Calculated properties

GeO2 (Fddd, No. 70) by GGA-PBEsol -> isotropically averaged linear thermal expansion coefficient (TEC) at 300 K 4.817 ppm/K, mode-averaged Grüneisen parameter at T = 300 K 0.944, heat capacity Cp at 300 K 52.98 J/(mol K), absolute entropy at 298.15 K 45.66 J/(mol K) [lab value: GeO2 (amorphous): linear thermal expansion coefficient = 7.7 10⁻⁶/K, Grüneisen parameter = 0.2 (293 K); GeO2 (hexagonal, P3121): heat capacity = 52.1 J/(mol K); GeO2 (tetragonal, P42/mnm): standard entropy = 39.71 J/(mol K) (298 K)]
Mg12In6Al (R-3) by r²SCAN -> energy above the convex hull 102 meV/atom, atomization energy per atom 2.05 eV per atom, N(EF) 0.37 per eV per atom, bare Sommerfeld coefficient 16.5 mJ/(mol K²), density ρ 3.75 g/cm³
MgHg2Te3 (magnesium mercury telluride) (Cc, No. 9) by r2SCAN+rVV10 -> heat capacity at 50 K and constant volume 80.4 J/(mol K), heat capacity at 100 K and constant volume 118.2 J/(mol K), heat capacity at 200 K and constant volume 139.2 J/(mol K), heat capacity at 298 K and constant volume 144.6 J/(mol K), heat capacity at 600 K and constant volume 148.2 J/(mol K), heat capacity at 1000 K and constant volume 149.4 J/(mol K)
CaCuSnS2 (Pm) by PET-MAD, harmonic, on a structure that the potential relaxed and DFT didn't -> first phononic band gap edge ratio from a machine-learned interatomic potential (upper/lower, 1 when there is no gap) 1, zero-point vibrational energy (ZPVE) from a machine-learning interatomic potential 30.4 meV/atom, S_vib (298 K, MLIP) 173.0 J/(mol K)
γ-TiAl by PBEsol+DMFT -> Sommerfeld constant 5.840 mJ/(mol K²)
Fe3GaSb2 (iron gallium antimonide) (P6/mmm, No. 191) by PBEsol+DMFT -> Sommerfeld constant 191.70 mJ/(mol K²)
orthorhombic SmF3 by r²SCAN -> S_vib(50 K) 5.6 J/(mol K), S_vib(100 K) 24.0 J/(mol K), S_vib(200 K) 64.4 J/(mol K), S_vib(298 K) 96.8 J/(mol K), S_vib(600 K) 161.2 J/(mol K), S_vib(1000 K) 210.8 J/(mol K) [lab value: SmF3 (phase not stated): standard entropy = 119.2 J/(mol K) (298 K)]
ThAg2 (P6/mmm) by r²SCAN -> energy above the convex hull 0.0 meV/atom, atomization energy per atom 4.05 eV per atom, N(EF) 0.46 per eV per atom, bare Sommerfeld coefficient 3.24 mJ/(mol K²), density ρ 10.83 g/cm³, formation energy per atom including spin-orbit coupling -0.156 eV per atom
intermetallic Ta3Ru (P4/mmm, No. 123) by GGA-PBEsol -> wavenumber of the lowest-lying optical phonon at the Brillouin zone centre (negative if imaginary) 117.1 cm^-1, isotropically averaged linear thermal expansion coefficient (TEC) at 300 K 5.661 ppm/K, mode-averaged Grüneisen parameter at T = 300 K 1.707, heat capacity Cp at 300 K 97.60 J/(mol K), absolute entropy at 298.15 K 139.40 J/(mol K)
MgCdSi2P4 (I-4, No. 82) by PET-OMAD-S (machine-learned potential) -> isotropically averaged linear thermal expansion coefficient (TEC) at 300 K 4.993 ppm/K, mode-averaged Grüneisen parameter at T = 300 K 0.686, heat capacity Cp at 300 K 169.60 J/(mol K), absolute entropy at 298.15 K 202.56 J/(mol K)
Ba(O2)F3 (P-1) by r2SCAN+rVV10 -> heat capacity at 50 K and constant volume 40.8 J/(mol K), heat capacity at 100 K and constant volume 84.0 J/(mol K), heat capacity at 200 K and constant volume 119.4 J/(mol K), heat capacity at 298 K and constant volume 130.2 J/(mol K), heat capacity at 600 K and constant volume 141.0 J/(mol K), heat capacity at 1000 K and constant volume 145.8 J/(mol K)
BiOF (P4/nmm, No. 129) by a learned potential, quasi-harmonic to first order, at constant pressure, without any electrons' part, on a structure that the potential relaxed and DFT didn't -> constant-pressure heat capacity at 300 K from a machine-learning potential 72.0 J/(mol K)
LuNi2B2C (I4/mmm, No. 139) by r2SCAN with the coupling to phonons -> γ (r2SCAN) 17.51 mJ/(mol K²) [lab value: Sommerfeld coefficient = 20.58 mJ/(mol K²) (at low temperatures, by heat capacity in 9 T, on a polycrystal)]
intermetallic CaCo5 (P6/mmm, No. 191) by PBEsol+DMFT -> Sommerfeld constant 143.52 mJ/(mol K²)
La2Y2Mg (C2/m) by r²SCAN -> energy above the convex hull 90 meV/atom, atomization energy per atom 3.53 eV per atom, N(EF) 1.03 per eV per atom, bare Sommerfeld coefficient 12.10 mJ/(mol K²), density ρ 4.77 g/cm³
Ti2VSi2 (titanium vanadium silicide) (P4/mbm, No. 127) by PBEsol+DMFT -> Sommerfeld constant 7.580 mJ/(mol K²)